{"compound": "Sr₂Cr₃As₂O₂", "space_group": "No. 119", "system": "-2% biaxial strain parallel to (001)", "method": "r²SCAN", "lattice parameter a [angstrom]": 3.970, "lattice constant c [angstrom]": 19.07, "crystal density [g/cm³]": 5.667, "mean nearest-neighbour (NN) spacing [angstrom]": 2.361, "d_min(O–first shell) [angstrom]": 1.985, "longest O–neighbour distance in the first coordination sphere [angstrom]": 1.985}
{"compound": "niobium vanadium carbide Nb₄VC₅", "space_group": "No. 12", "system": "B_C defect (next to 4 Nb and 2 V), on 1 of 15 sublattice sites", "method": "r²SCAN", "lattice parameter a [angstrom]": 10.40, "b lattice parameter [angstrom]": 3.134, "lattice constant c [angstrom]": 7.680, "average distance from the dopant site to its 6 nearest neighbors [angstrom]": 2.231, "relative change in mean atomic volume [%]": 0.482}
{"compound": "dimorphite (tetraarsenic trisulfide)", "experiment": "a = 11.21, b = 9.9, c = 6.58 Å (diffraction, on the paper's own axes)", "method": "r2SCAN0", "lattice parameter a [angstrom]": 9.446, "b lattice parameter [angstrom]": 8.261, "lattice constant c [angstrom]": 10.573}
{"compound": "MgBe₂SeS₂", "space_group": "No. 9", "system": "+1.2% axial strain in the [001] direction", "method": "HSE06", "lattice parameter a [angstrom]": 6.327, "b lattice parameter [angstrom]": 11.16, "lattice constant c [angstrom]": 6.416, "crystal density [g/cm³]": 2.873, "mean nearest-neighbour (NN) spacing [angstrom]": 2.177, "d_min(Mg–first shell) [angstrom]": 2.411}
{"compound": "calcium bismuth oxide Ca₂BiO₄", "space_group": "No. 141", "method": "r²SCAN", "lattice parameter a [angstrom]": 6.753, "lattice constant c [angstrom]": 9.550}
{"compound": "La₇Zr intermetallic", "space_group": "No. 225", "system": "Lu_La defect (next to 12 La), on 1 of 28 sublattice sites", "method": "r²SCAN", "lattice parameter a [angstrom]": 10.31, "average distance from the dopant site to its 12 nearest neighbors [angstrom]": 3.623, "relative change in mean atomic volume [%]": -0.404}
{"compound": "yttrium nickel silicide YNiSi₃", "space_group": "No. 65", "experiment": "a = 3.93, b = 21.021, c = 3.96 Å (single crystal, single-crystal X-ray diffraction, on the paper's own axes)", "method": "HSE06", "lattice parameter a [angstrom]": 3.910, "b lattice parameter [angstrom]": 20.917, "lattice constant c [angstrom]": 3.939}
{"compound": "GeAs₂Te₄", "space_group": "No. 166", "experiment": "a = 4.083, c = 40.38 Å (trigonal), density 6.26 g/cm³ (trigonal, X-ray density)", "method": "r2SCAN+rVV10", "lattice parameter a [angstrom]": 4.086, "lattice constant c [angstrom]": 40.27, "crystal density [g/cm³]": 6.272, "mean nearest-neighbour (NN) spacing [angstrom]": 2.872, "average interlayer spacing [angstrom]": 13.42}